compound & method & cell volume [Å³] \\
\hline
NaVSe2 (type II, rhombohedral, R-3m, Z = 3, hexagonal axes, T at or above 50 K transition, X-ray diffraction) & experiment & 246.2 \\
Na3OCl (antiperovskite, Pm-3m, Z = 1) & experiment & 90.88 \\
PrTiGe (P4/nmm, 6 atoms per cell, powder X-ray diffraction) & experiment & 135.4 \\
CuBr (wurtzite, P63mc, Z = 2, 298 K) & experiment & 95.07 \\
Rb3Tm2Cu4Br13 (Pn-3, Z = 2, diffraction) & experiment & 1336 \\
USbAs (P4/nmm, 6 atoms per cell, diffraction) & experiment & 145.9 \\
Ce3SnN (Pm-3m, 5 atoms per cell, X-ray powder diffraction) & experiment & 125.8 \\
CeRh3C (perovskite (C-filled Cu3Au type), Pm-3m, Z = 1) & experiment & 69.78 \\